First-principles data

SrTiN2 [P4/nmm] was studied in r2SCAN (remark: without LO-TO splitting), where its top zone-centre optical mode equals 824 cm⁻¹.

VTaSi2 [P-6m2, hexagonal] was studied in PBEsol (remark: without LO-TO splitting), where its top zone-centre optical mode equals 502 cm⁻¹.

Within PET-OMAD-S (machine-learned potential), TiNb2Al [P4/mmm, tetragonal] (remark: without LO-TO splitting) is found to have a top zone-centre optical mode of 295 cm⁻¹.

Experiment gives unstrained NbC (Fm-3m) a zone-centre TO phonon of 17 THz (zone-centre optical mode, TO and LO not distinguished). Within SevenNet-l3i5 (machine-learned potential), NbC [P-6m2, hexagonal] (at the lattice parameters of NbN) (remark: without LO-TO splitting) is found to have a top zone-centre optical mode of 570 cm⁻¹.

Fe5Co4Ni [P4/mmm, tetragonal] was studied in PBEsol (remark: without LO-TO splitting), where its top zone-centre optical mode equals 278 cm⁻¹.

Within PBEsol, RuIr [P4/mmm] (remark: without LO-TO splitting) is found to have a top zone-centre optical mode of 179 cm⁻¹.

TiWIrAl [F-43m, cubic] was studied in r2SCAN (remark: without LO-TO splitting), where its top zone-centre optical mode equals 320 cm⁻¹.

As measured, BaF2 (Fm-3m) has a highest zone-centre phonon of 240.9 cm⁻¹ (fluorite, single crystal, 300 K, Raman spectroscopy). Within PBEsol, cubic BaF2 (remark: without LO-TO splitting) is found to have a top zone-centre optical mode of 243 cm⁻¹.

Within r²SCAN+rVV10, K2SeS2 [Cmc2_1, orthorhombic] (remark: without LO-TO splitting) is found to have a top zone-centre optical mode of 375 cm⁻¹.

Within MACE-MPA-0 (machine-learned potential), Sc2CoZrO6 [Fm-3m] (remark: without LO-TO splitting) is found to have a top zone-centre optical mode of 914 cm⁻¹.

Ca2NCl [R-3m, rhombohedral] (at the lattice parameters of Sr2NCl) was studied in PBEsol (remark: without LO-TO splitting), where its top zone-centre optical mode equals 362 cm⁻¹.

Within r²SCAN+rVV10, KBi(IO3)4 [P2_12_12, orthorhombic] (remark: without LO-TO splitting) is found to have a top zone-centre optical mode of 801 cm⁻¹.

Within PBEsol, antifluorite K2Se (remark: without LO-TO splitting) is found to have a top zone-centre optical mode of 122 cm⁻¹.

CaMg2N2 [P-3m1] was studied in CHGNet 0.3.0+D3(BJ) (machine-learned potential) (remark: without LO-TO splitting), where its top zone-centre optical mode equals 432 cm⁻¹.

CaAl2Si2 [P-3m1, trigonal] was studied in PET-OMAD-S (machine-learned potential) (remark: without LO-TO splitting), where its top zone-centre optical mode equals 374 cm⁻¹.

rock-salt ZrN (biaxially strained by -1.5% in the (001) plane) was studied in PBEsol (remark: without LO-TO splitting), where its top zone-centre optical mode equals 544 cm⁻¹.